Calculated properties

We ran r²SCAN on Hf$_{3}$Si in Pm$\bar{3}$n, #223 and found that its atomic volume is 19.4 Å³ per atom.
When Sc$_{7}$Bi$_{8}$PbTe$_{24}$ in R3m, #160 is calculated with r2SCAN+rVV10, the atomic volume is 32.9 Å³ per atom.
When Bi$_{5}$MnLaCa$_{3}$ in Amm2, #38 is calculated with r²SCAN, the atomic volume is 32.2 Å³ per atom.
We ran r2SCAN+rVV10 on SrSe3 in P-421m and found that its atomic volume is 25.6 Å³ per atom.
We ran r²SCAN on Ta$_{3}$S$_{2}$ in Aem2, #39 and found that its atomic volume is 18.3 Å³ per atom. Experimentally, it has a volume of 18.05 Å³/atom (diffraction).
When Pt$_{2}$TiS$_{2}$Se$_{4}$ in P$\bar{3}$m1, #164 is calculated with rev-vdW-DF2, the atomic volume is 20.6 Å³ per atom.
We ran r2SCAN+rVV10 on Cd$_{2}$Sc$_{2}$O in P$\bar{3}$m1, #164 and found that its atomic volume is 17.3 Å³ per atom.
We ran r²SCAN on ZnPt$_{2}$Ba$_{6}$ in P$\bar{3}$1m, #162 and found that its atomic volume is 46.9 Å³ per atom.
When TiMnFePt in F-43m (+1.5% biaxial strain in the (001) plane) is calculated with PBEsol, the atomic volume is 13.5 Å³ per atom.
We ran PET-MAD-S 1.6 (machine-learned potential) on In$_{4}$LaCa in Imm2, #44 and found that its atomic volume is 27.3 Å³ per atom.
We ran BLYP+U on CdCu$_{2}$SiS$_{3}$Se in Cm, #8 and found that its atomic volume is 21.9 Å³ per atom.
We ran r²SCAN on Mn$_{5}$CuS$_{8}$ in F$\bar{4}$3m, #216 and found that its atomic volume is 18.0 Å³ per atom.
We ran HSEsol on CrPd2Ag in P4/mmm (at 16 GPa) and found that its atomic volume is 13.8 Å³ per atom.
We ran PBEsol on Zn$_{2}$Ir$_{4}$TiHf in P4/mmm, #123 (P4/mmm site ordering, fraction of unlike pairs = 100%) and found that its atomic volume is 14.5 Å³ per atom.
We ran r²SCAN on Ga$_{4}$Ta$_{3}$Zr$_{2}$ in P2$_{1}$/c, #14 and found that its atomic volume is 17.6 Å³ per atom.
When InGa$_{2}$AsSb$_{2}$ in Imm2, #44 is calculated with r²SCAN, the atomic volume is 28.8 Å³ per atom.
We ran r2SCAN+rVV10 on Ni2TeS2 in Pbcn and found that its atomic volume is 16.2 Å³ per atom.
We ran r²SCAN on Na2RaPb4 in I4/mmm and found that its atomic volume is 33.1 Å³ per atom.
We ran r²SCAN on PdPt$_{9}$Mg$_{2}$ in P4/mmm, #123 and found that its atomic volume is 15.1 Å³ per atom.
We ran r2SCAN+rVV10 on YHBr$_{3}$ in P2/c, #13 and found that its atomic volume is 32.3 Å³ per atom.
When MgCs$_{2}$Cl$_{4}$ in I4/mmm, #139 is calculated with PET-MAD-S 1.6 (machine-learned potential), the atomic volume is 31.4 Å³ per atom. As measured, MgCs2Cl4 (Pnma) has a volume of 34.72 Å³/atom (diffraction).
We ran GFN1-xTB (tight binding) on Sn4CGe3 in P-4m2 and found that its atomic volume is 23.7 Å³ per atom.
We ran PBEsol on zinc-blende beryllium monosulfide and found that its atomic volume is 14.2 Å³ per atom.
When MgCu$_{2}$K$_{2}$Cl$_{6}$ in C2/m, #12 is calculated with r2SCAN+rVV10, the atomic volume is 23.9 Å³ per atom.
We ran r2SCAN+rVV10 on NaAsF$_{4}$ in P2$_{1}$/c, #14 and found that its atomic volume is 14.6 Å³ per atom.
When AlCdCaKS$_{4}$ in Pc, #7 is calculated with r²SCAN, the atomic volume is 25.0 Å³ per atom.
When Ba2CoO4 in Pnma is calculated with r²SCAN, the atomic volume is 16.8 Å³ per atom. When it is measured, the volume is 16.52 Å³/atom (diffraction).
When La2PdAs2 in P63/mmc is calculated with r2SCAN-L, the atomic volume is 25.4 Å³ per atom.
When Ca$_{3}$BaTe$_{4}$ in Pm$\bar{3}$m, #221 is calculated with r²SCAN, the atomic volume is 35.9 Å³ per atom.
We ran r²SCAN on PdIrB in Fdd2, #43 and found that its atomic volume is 12.4 Å³ per atom. When it is measured, the volume is 12.26 Å³/atom (diffraction).
We ran r²SCAN on CuC$_{2}$N$_{3}$ (copper(I) dicyanamide) in Pnma, #62 ((001) biaxial strain, ε = -1%) and found that its atomic volume is 13.4 Å³ per atom.
When BiSn$_{4}$Au$_{3}$Sr$_{2}$ in P$\bar{4}$m2, #115 is calculated with r²SCAN, the atomic volume is 27.2 Å³ per atom.